First-principles data

With HSE06, we obtain for Cd5 S2 Te4 Zn1 (#8) (-1.5% biaxial strain in the (001) plane) an atomic volume of 30.1 Å³ per atom.
With r2SCAN, we obtain for V4MnGa (P4/mmm) a Ga 4p PDOS per atom integrated over occupied states of 2.6 and a centroid of the occupied Ga 4p PDOS (EF = 0) of -3.06 eV.
Calculations on BiGaSO6 (P312) with PBEsol (remark: without LO-TO splitting) yield a highest Γ-point phonon frequency of 731 cm⁻¹.
With r2SCAN, we obtain for C2 Si1 V5(001) surface (#140) (terminated by Si over 2 V) a work function Φ of 4.99 eV.
Calculations on Tl3USn2S6 (C2/m) with HSE06 yield a calculated energy gap of 1.68 eV.
Calculations on strontium hexafluorosilicate (#166) with r2SCAN yield an average QTAIM charge of Sr of 1.79 e, an average QTAIM charge of Si of 3.42 e and an average QTAIM charge of F of -0.87 e.
With MACE-MPA-0 (machine-learned potential), we obtain for Cs4 Pd2 Se1 Te3 (#12) (Cm order with 0% unlike pairs) an atomic volume of 38.3 Å³ per atom.
Calculations on a Zr3Al3C5 (0001) (P63/mmc)/KNbO3 (100) (Amm2) junction with r2SCAN+rVV10 yield a shortest nearest-neighbour distance across the interface of 1.76 Å and an interfacial dipole of 0.59 eV.
With PET-OMat-S (machine-learned potential), we obtain for Cu7Ni intermetallic (#225) an enthalpy of formation of 0.00 eV/atom.
Calculations on electrons in BaHfN2 (P4/nmm) with HSE06+SOC yield a maximum power factor divided by relaxation time at 600 K with a Seebeck coefficient magnitude of at least 100 μV/K of 15 ×10¹⁰ W/(m K² s) and a maximum power factor divided by relaxation time at 900 K with a Seebeck coefficient magnitude of at least 100 μV/K of 30 ×10¹⁰ W/(m K² s).
With r2SCAN+rVV10, we obtain for C10H5Ag2N3O4 (#9) an effective mass of electrons of 2.80 m_e.
With r2SCAN, we obtain for ZrAgGa2 (P4/mmm) (+3% biaxial strain in the (001) plane) a lowest optical phonon frequency at Γ (imaginary shown as negative) of 90.24 cm⁻¹.
With r2SCAN, we obtain for the iron palladium sulfide FePd5S (#123) a slope of ln(magnetic moment) vs. ln(volume) of 0.27 and an inverse volume compressibility of 163 GPa.
With r2SCAN+U, we obtain for the radium neptunium oxide RaNpO3 (#74) an enthalpy of formation of -3.38 eV/atom.
With r2SCAN, we obtain for La3PdAg2 (Cmmm) a bulk modulus K of 60 GPa.
With r2SCAN, we obtain for the indium gallium phosphide InGaP2 (#26) a r2SCAN electronic dielectric constant of 9.30.
Calculations on an Al-on-Sb substitution in tetradymite-type Sb2SeTe2 (12.5% Al) with rVV10 yield a calculated largest spacing between adjacent energy levels near the Fermi level of 0.237 eV and a calculated electronic gap between occupied and empty levels of 0.237 eV. When undoped Sb2SeTe2 (R-3m) is measured, the band gap is 0.34 eV (296 K, optical transmission).
With r2SCAN+U+rVV10, we obtain for RbSrCrCl6 (P-31c) an effective density of states in the valence band at 300 K of 8.8e+20 cm^-3, an E(VB) − E(VB−1) in the spin channel of the valence-band maximum of 0.00 eV and an energy distance to the opposite-spin VBM of 0.20 eV.
With r2SCAN, we obtain for Fe2Pd3Pt2 intermetallic (#65) a worst-axis resistivity scaling figure of merit ρ0 × λ of 75.4 ×10⁻¹⁶ Ω m².
Calculations on Cd4 F6 O1 (#137) (at 300 K) with r2SCAN yield a lattice thermal conductivity κL in the a direction of 3.2 W/m·K, a κ_lat (b axis) of 3.2 W/m·K and a κph ∥ c of 3.1 W/m·K.
Calculations on the titanium zinc indium oxide Ti4ZnInO2 (#187) with r2SCAN yield a spectral extent of optical hyperbolicity of 0.00 eV and an interband ε2 averaged over 800–2500 nm of 42.
Calculations on As2 Te4 Zr5 (#166) with r2SCAN+rVV10 yield a worst-axis resistivity scaling figure of merit ρ0 × λ of 149 ×10⁻¹⁶ Ω m².
With r2SCAN+SOC, we obtain for valence-band holes in 6R-lead(II) iodide a Seebeck coefficient (1e+18 cm⁻³ doping, 300 K) of 460 μV K⁻¹, a Seebeck coefficient (1e+19 cm⁻³ doping, 300 K) of 268 μV K⁻¹, a Seebeck coefficient (1e+20 cm⁻³ doping, 300 K) of 126 μV K⁻¹ and a Seebeck coefficient (1e+21 cm⁻³ doping, 300 K) of 111 μV K⁻¹.
Calculations on La2AuAl2 intermetallic (#12) with r2SCAN yield an absorptive part of the interband relative permittivity at 0.5 eV of 72, an absorptive part of the interband relative permittivity at 0.75 eV of 46, an absorptive part of the interband relative permittivity at 1 eV of 32, an absorptive part of the interband relative permittivity at 1.25 eV of 27, an absorptive part of the interband relative permittivity at 1.5 eV of 23 and an absorptive part of the interband relative permittivity at 2 eV of 21.
Calculations on Co3Rh2Se8 (C2/m) with r2SCAN yield an average QTAIM charge of Co of 0.63 e, an average QTAIM charge of Rh of 0.27 e and an average QTAIM charge of Se of -0.30 e.
With the study of doping limits (r2SCAN+rVV10, against HSE06's band edges), we obtain for molybdenum sulfide selenide (#186) a Fermi-level limit for hole doping, measured upward from the top of the valence band of -1.55 eV and an n-type doping limit below the conduction band minimum of -0.95 eV.
With r2SCAN+D3(BJ), we obtain for C3HClS3 (#14) an enthalpy of formation of 0.06 eV/atom.
Calculations on the samarium platinum silicide SmPtSi (#109) with r2SCAN yield a bulk modulus K of 128 GPa.
Calculations on Mg4TaRh5 intermetallic (#123) with r2SCAN yield a Fermi-level density of states g(EF) in the presence of SOC of 0.37 per eV per atom and an atomization energy per atom with SOC of 4.62 eV/atom.
Calculations on Rh2VSn intermetallic (#139) with BEEF-vdW yield an enthalpy of formation of -0.41 eV/atom.
Calculations on half-Heusler MgCuSn with PBEsol+SOC yield a λ of 0.26, a relative contribution of the three lowest phonon branches to λ of 45 %, a superconducting transition temperature of 0.00 K, an anisotropic superconducting transition temperature of 0.00 K, a phonon-enhanced Sommerfeld coefficient of 3.0 mJ/(K² mol of formula units) and a Fermi-level density of states g(EF) summed over spin of 0.34 per eV per atom.
Calculations on the magnesium ruthenium silicide MgRu2Si (#63) with r2SCAN yield an atomic volume of 14.2 Å³ per atom.